Computed values

crystal  symmetry  case  lab value  functional  remark  electronic heat capacity coefficient γ [mJ/(mol K²)]
Hf2NiP  P2_1/m  -  -  PBEsol+DMFT  -  5.892
Ti2Fe3Al  P4/mmm  -  -  PBEsol+DMFT  -  19.026
Pd2Ga2Ge  P-3m1  -  -  PBEsol+DMFT  -  2.995
Ba2CuO4  Fmmm  -  -  PBEsol+DMFT  -  2.415
AgNbSe3  Cmcm  (100) surface plane, thickness t = 5.2 Å  -  PBEsol+DMFT  -  6.230
MoVSe4  P-6m2  in the MoVS4 lattice  -  PBEsol+DMFT  -  12.564
CaFeIrP2  I-4m2  (100) surface plane, thickness t = 5.8 Å  -  PBEsol+DMFT  doubtful: the cells may differ in a second way, such as a distortion that only some of them made, so their differences needn't come from the stated change  12.555
LaNb2Ir2  Fmmm  -  -  PBEsol+DMFT  -  8.160
Ti6Al2O  Fm-3m  -  -  PBEsol+DMFT  -  2.772
MnPtSi2  P2_1  -  -  PBEsol+DMFT  -  21.504
CoRuAs2  P2_1/m  in the CoRuP2 lattice  -  PBEsol+DMFT  -  2.952
WNbS2Se2  R3m  -  -  PBEsol+DMFT  -  7.590
Zr3Pd4P4  I-42m  -  -  PBEsol+DMFT  -  3.88
NbMoCo10  R-3  -  -  PBEsol+DMFT  -  95.47
Ir2Ni  C2/m  -  -  PBEsol+DMFT  -  15.366
RuCo3Ni4Ge4  P3m1  -  -  PBEsol+DMFT  -  39.70
orthorhombic ruthenium diboride (RuB2)  -  -0.5% biaxial strain parallel to (010)  RuB2 (Pmmn): Sommerfeld coefficient = 1.65 mJ/(mol K²) (from 0.085 to 3 K, from the heat capacity, on a polycrystal)  PBEsol+DMFT  -  1.413
BaCaTaNbO6  F-43m  +1% axial strain in the [001] direction  -  PBEsol+DMFT  -  8.79
Y6Co4AgAu  I4/mmm  -  -  PBEsol+DMFT  -  34.99
AuCoPd2As2  P-4m2  -  -  PBEsol+DMFT  -  21.474
Pd3Se2  Cmcm  -  -  PBEsol+DMFT  -  7.490
NbSn2S2Se4  C2/m  -  -  PBEsol+DMFT  -  5.211
TiMo2AlC2  P63/mmc  -  -  PBEsol+DMFT  -  7.410
Hf5TiS6  P-62m  +1% biaxial strain parallel to (0001)  -  PBEsol+DMFT  -  1.98